Reported measurements

Y2Fe14B (tetragonal, P42/mnm, 68 atoms per cell, X-ray diffraction) by measurement -> conventional cell volume 921.8 Å³
Rh2(SO4)3 (R-3, hexagonal axes, 102 atoms per cell, 153 K, X-ray diffraction) by measurement -> conventional cell volume 1243 Å³
LiAlSi (F-43m, Z = 4, diffraction) by measurement -> conventional cell volume 208.6 Å³
KCO2N5 (P21/c, Z = 4, 200 K, diffraction) by measurement -> conventional cell volume 501.8 Å³